Simulation summary

At the r²SCAN level, CoSrN3 in C2/m shows a pressure coefficient of the band gap dE_g/dP of -28.0 meV/GPa, a calculated band gap volume deformation potential of 1.36 eV, a calculated volume deformation potential of the minimum direct band gap of 1.49 eV, a d ln μ/d ln V of the magnetic moment μ of 1.10 and a bulk modulus of 48.5 GPa.
At the r2SCAN+rVV10 level, BaSe3(100) covered by Pd(111) (remark: this method failed a lab check: work of separation) shows a work of separation per unit area of 2.08 J/m².
According to r2SCAN+rVV10, a-Ge–As–Se (14 at.% Ge, 18 at.% As and 68 at.% Se) (remark: a learned potential made the glass) has a mass density ρ_m of 4.219 g cm⁻³, a Young modulus of 13.313 GPa, a mean coordination number of 2.460, a mean bond distance of 2.398 angstrom and a formation energy E_f of -0.099 eV atom⁻¹.
At the r²SCAN level, ZnCa2Ba in I4/mmm shows a reflectance at a wavelength of 450 nm of 49 %, a reflectance at a wavelength of 550 nm of 64 %, a reflectance at a wavelength of 633 nm of 71 % and a reflectance at a wavelength of 650 nm of 72 %.
According to r2SCAN+rVV10, C7H4FeN3O2S2 in P-1 has an average volume per atom of 12.4 Å^3/atom. Experiment gives it a volume of 12.81 Å³/atom (273 K, diffraction).
According to PET-OMat-S (machine-learned potential), CoNi4Pt5 in P4/mmm (under +5.4% shear between [110] and [001]) has a ΔE vs. the undeformed cell of 13.63 meV per atom and a tangential stress of 6.105 GPa.
According to LAK, AlCo4Nb in F-43m (remark: doubtful: it includes the strain energy of another functional's geometry) has an enthalpy of formation of 0.18 eV atom⁻¹.
At the r2SCAN with spin–orbit coupling level, K2CdZrO4 in P2/m shows a hole-band spin splitting of 0.00 meV, a spin-splitting coefficient α_VB of 0.00 eV Å, a spin-splitting energy ΔE (CB) of 0.00 meV and a spin-splitting parameter α of the conduction band of 0.00 eV Å.
At the r2SCAN+rVV10 and HSE06 level, GaMnLa3Se7 in P6_3 shows a wavenumber of the highest-lying longitudinal polar phonon of 278 cm⁻¹.
According to r2SCAN+rVV10, Al2Ca2Se5 in P-3m1 has an enthalpy of formation of -1.52 eV atom⁻¹.
At the HSE level, GaMgTm in P-62m shows an intrinsic thermopower at 300 K of -16 uV/K, an intrinsic thermopower at 600 K of -29 uV/K and an intrinsic thermopower at 900 K of -36 uV/K.
At the r2SCAN with HSE06 band edges level, a Zr atom occupying a Sc lattice site in Sr2Sc2B4O11 in P-1 (growth conditions most conducive to defect formation) (remark: further charges may be stable) shows a defect formation energy at the valence band maximum (q = +1) of -3.40 eV.
According to HSE06 with spin–orbit coupling, CB electrons in sodalite-type Mg4P6N12S has a Seebeck coefficient at 600 K and a carrier concentration of 1e+18 cm⁻³ of -496 uV/K, a Seebeck coefficient at 600 K and a carrier concentration of 1e+19 cm⁻³ of -300 uV/K and a Seebeck coefficient at 600 K and a carrier concentration of 1e+20 cm⁻³ of -127 uV/K.
At the r²SCAN level, HfY2O5 in Pnma shows an energy above hull (E_hull) of 33 meV per atom, a cohesion energy of 7.44 eV atom⁻¹, a mass per unit volume of 6.61 g cm⁻³ and a DFT+SOC formation energy of -3.841 eV atom⁻¹.
At the HSE level, Ca3Sn2PbTe6 in C2/m shows a lowest optical-branch frequency at the BZ center (negative for an imaginary mode) of -33.53 cm⁻¹.
At the r²SCAN level, RhNi2ScB in P4/mmm shows an enthalpy of formation of -0.56 eV atom⁻¹.
According to GGA-PBEsol, ordered Cd0.6Hg0.4S0.2Te0.8 in R3m (remark: without LO-TO splitting) has a top zone-centre optical mode of 242 cm⁻¹.
At the r²SCAN level, TiMgN2 in R-3m shows an enthalpy of formation of -1.56 eV atom⁻¹.
According to r2SCAN+U, a (0001)-oriented surface of Mn3ZnO7 in R-3 (top layer Zn, then 7 O) has a displacement of surface zinc atoms away from the middle of the slab of -0.46 angstrom.
At the r2SCAN+rVV10 level, SnLa2PbO6 in R3 shows an average volume per atom of 15.9 Å^3/atom.
According to r²SCAN, Pd3Cu2In2 in C2/m has a magnitude of C_Q(In) of 124 MHz and a highest NQR transition frequency for In of 20.7 MHz.
According to r²SCAN, ZnK2Si in Cmcm has a pressure coefficient of the band gap dE_g/dP of -49.4 meV/GPa, a calculated band gap volume deformation potential of 0.94 eV, a calculated volume deformation potential of the minimum direct band gap of 1.17 eV and a bulk modulus of 19.1 GPa.
At the r2SCAN+rVV10 level, PuY2Cs2S6 in C2/m shows a net magnetization of 0.00 μB/atom.
At the r²SCAN level, In4Ag9Ba in I4/mcm shows an average Ba Bader charge of 1.35 e, an average Ag Bader charge of -0.26 e and an average In Bader charge of 0.25 e.
According to HISS+SOC, Ru3NbB in Pm-3m has a bulk elastic modulus of 318 GPa.
At the HSE level, Ca2CO3F2 in Pbcn shows a calculated smallest valence-to-conduction band separation at the same k-point of 7.41 eV.
At the HSE06 with spin–orbit coupling level, YSe2 in P21/c shows an intrinsic thermopower at 300 K of 481 uV/K, an intrinsic thermopower at 600 K of 291 uV/K and an intrinsic thermopower at 900 K of 224 uV/K.
At the HSE level, a Ti atom occupying a Ta lattice site in TaSr2N3 in C2/c shows a (+3/+2) CTL above the VBM of 0.43 eV and a (+3/+2) CTL below the CBM of 3.08 eV.
At the r2SCAN+U level, a (101)-oriented surface of CoSr2Si2O7 in P-42_1m (top layer O (out of 3 O), then Sr, 2 O (out of 3 O) and Si) shows a displacement of surface oxygen atoms away from the middle of the slab of -0.10 angstrom.
At the r²SCAN level, TiLuGe in P4/nmm shows a wavelength at the reflectance minimum of 670 nm and a minimum reflectance of the dip of 41 %.
At the GGA-PBEsol level, SnNiIn in P4_2/mmc shows an average volume per atom of 19.5 Å^3/atom.
At the r2SCAN+rVV10 level, a-Zr0.48Ta0.25Si0.16Y0.11Ox (remark: a learned potential made the glass; this method failed its lab check; its conductivities tend to be low) shows an Allen–Feldman thermal conductivity κ_AF at T = 100 K of 0.409 W/m·K, an Allen–Feldman thermal conductivity κ_AF at T = 150 K of 0.568 W/m·K, an Allen–Feldman thermal conductivity κ_AF at T = 200 K of 0.682 W/m·K, an Allen–Feldman thermal conductivity κ_AF at T = 250 K of 0.764 W/m·K, an Allen–Feldman thermal conductivity κ_AF at T = 400 K of 0.898 W/m·K and an Allen–Feldman thermal conductivity κ_AF at T = 500 K of 0.941 W/m·K.